First-principles data

formula & symmetry & case & experimental value & functional & remark & calculated band gap E$_g$ [eV] \\
\hline
antigorite (Mg$_{48}$Si$_{34}$O$_{85}$(OH)$_{62}$) & - & - & - & PBE0 & - & 7.05 \\
Hf4AlC3 & P63/mmc & on the lattice of Hf4InC3 & - & LDA (VWN) & - & 0.00 \\
Fe$_3$OF$_5$ & Cmmm & - & - & HSE06 & - & 1.59 \\
MgPb$_3$SnSe$_5$ & R3m & lattice fixed to that of MgPb$_3$SnS$_5$ & - & r²SCAN & - & 0.00 \\
Rb$_2$KAlAs$_2$ & Ibam & - & - & HSE06 & - & 1.33 \\
Ag2HfCl6 & P-31m & sheet, 2 layers & - & r2SCAN+rVV10 & - & 2.95 \\
ErAl$_3$Ge$_3$ & R$\bar{3}$ & - & - & HSE06 & 4f levels left out & 0.00 \\
C$_{22}$H$_{27}$Cl$_2$NSn & C2 & - & - & r2SCAN+rVV10 & - & 4.44 \\
C$_2$H$_7$CuNO$_6$P$_2$ & P2$_1$/c & - & - & HSE06 & - & 4.40 \\
K$_2$FeP$_2$O$_7$ & P$\bar{4}$2$_1$m & - & - & HSE06 & - & 4.26 \\
CoRuAsO$_6$ & P$\bar{3}$1c & - & - & HSE06 & - & 1.88 \\
thiospinel CuNi$_2$S$_4$ & - & - & - & HSE06 & - & 0.00 \\
LuTa3O9 & Pnma & - & - & r²SCAN & - & 3.23 \\
PF$_5$ & P6$_3$/mmc & at 1 gigapascals & - & r²SCAN & - & 8.69 \\
Ba$_6$P$_3$N & R$\bar{3}$ & - & - & HSE06 & - & 1.37 \\
MgCd3Te4 & P-43m & - & - & HSE06 & - & 2.00 \\
HgCd$_2$Te$_3$ & Cmc2$_1$ & - & - & r2SCAN+rVV10 & - & 0.66 \\
Ga$_3$In$_3$P$_2$Sb$_4$ & Cm & (001)-plane biaxial strain: +3%, cell clamped out of plane & - & vdW-DF-cx & - & 0.00 \\
C$_7$H$_3$IN$_4$ & P2$_1$ & at 1.5 gigapascals & - & LDA & - & 2.35 \\
KYZr$_2$Te$_6$ & P$\bar{3}$1m & - & - & HSE06 & - & 0.81 \\
Sc3RhZn2 & P4/mmm & - & - & SG4 & - & 0.00 \\
Fe$_5$Si$_3$ & Im$\bar{3}$m & - & Fe5Si3 (P63/mcm): band gap = 0 eV (metallic, no gap) & r²SCAN & - & 0.00 \\
HfSn$_2$SSe$_5$ & P3m1 & - & - & GW (G0W0@PBE) & - & 1.21 \\
BaGa$_4$Se$_7$ & Pc & - & band gap = 2.73 eV & BLYP & - & 1.20 \\
MgTaPdAu & P4mm & - & - & HSE06 & - & 0.00 \\
BiSb$_5$Se$_6$Te$_3$ & Cm & - & - & HSE06+D3(BJ) & - & 0.78 \\
Nb$_4$InC$_2$Se & P$\bar{6}$m2 & (11$\bar{2}$0) slab, 4.8 Å thick layer & - & HSEsol & - & 0.00 \\
ZnCoRhO$_4$ & Imma & - & - & HSE06 & - & 2.53 \\
CrPtPdCu & F222 & - & - & HSE06 & - & 0.00 \\
NaCdZr2F11 & C2/m & - & - & HSE06 & - & 8.27 \\
Sn2PtS4Se2 & C2/m & +1% biaxial strain in the (100) plane & - & evGW@r2SCAN & - & 1.47 \\
La$_2$IrSn$_8$ & P4/mmm & - & - & r²SCAN & - & 0.00 \\